First-principles data

Q: What does vdW-DF-cx give for orthorhombic Ba-Sr-Pd-Ag compound BaSrPdAg (Amm2) (-2% biaxial strain in the (001) plane)?
A: The volume per atom is 29 Å³/atom.

Q: What does r2SCAN+U give for monoclinic lanthanum manganese oxide La2MnO5 (P2_1/c)?
A: The volume per atom is 13 Å³/atom.

Q: What does r²SCAN give for Sr2InTaO6 (I4/m)?
A: The volume per atom is 13 Å³/atom.
In the lab, Sr2InTaO6 (I4/m) shows a volume of 13.68 Å³/atom (diffraction).

Task: estimate the SCAN+rVV10 result for tetragonal ordered AlAs0.5Sb0.5 (P-4m2) (+2.4% biaxial strain in the (001) plane).
Answer: volume per atom 26 Å³/atom

Q: What does r²SCAN give for monoclinic Cu3Ga2(SeO3)6 (P2_1/c)?
A: The volume per atom is 13 Å³/atom.
When Cu3Ga2(SeO3)6 (P21/c) is measured, the volume is 13.08 Å³/atom (293 K, diffraction).

Task: estimate the PET-OMat-S (machine-learned potential) result for HgZn2CdSSe3 (Cm) (-0.75% biaxial strain in the (001) plane).
Answer: volume per atom 26 Å³/atom

Task: estimate the r2SCAN+U result for cubic strontium cobalt titanium oxide Sr2CoTiO6 (Fm-3m).
Answer: volume per atom 11 Å³/atom

Q: What does r²SCAN give for cubic Sc-Ti-Pd compound ScTiPd2 (Fm-3m)?
A: The volume per atom is 17 Å³/atom.